First-principles data

wurtzite MgSe [P63mc], at 3 GPa / GW (G₀W₀@PBE) / calculated smallest valence-to-conduction band gap at the same k-point 4.333 eV; vs experiment: MgSe (zinc blende, F-43m) at ambient pressure: band gap = 4.05 eV (300 K)
CaCdZnS₃ [P3m1], -1% biaxial strain in the (0001) plane / GGA-PBE / calculated smallest valence-to-conduction band gap at the same k-point 1.541 eV
4H-C / HSEsol / calculated smallest valence-to-conduction band gap at the same k-point 6.659 eV; vs experiment: C (diamond, Fd-3m): smallest direct gap = 7.3 eV (Γ25'v to Γ15c)
YScInN₃ [C2/m], +1.5% shear strain between [010] and [001] / GGA-PBEsol / calculated smallest valence-to-conduction band gap at the same k-point 1.463 eV
zinc-blende BP [F-43m], +3.38% shear strain between [110] and [001] / GGA-PBEsol / calculated smallest valence-to-conduction band gap at the same k-point 2.926 eV; vs experiment: BP (F-43m): smallest direct gap = 4.25 eV (film, photo- and electroreflectance)
α-quartz GeO₂ / HSE06 hybrid DFT / calculated smallest valence-to-conduction band gap at the same k-point 5.181 eV; vs experiment: band gap = 6.6 eV (hexagonal, quartz type)
HfO2 [Pca21], +2.4% biaxial strain in the (010) plane / GGA-PBEsol / calculated smallest valence-to-conduction band gap at the same k-point 4.418 eV; vs experiment: unstrained HfO2 (phase not stated): smallest direct gap = 5.9 eV
HfPtSi [F4̄3m], -1.5% biaxial strain in the (111) plane / GW (G₀W₀@PBE) / calculated smallest valence-to-conduction band gap at the same k-point 2.636 eV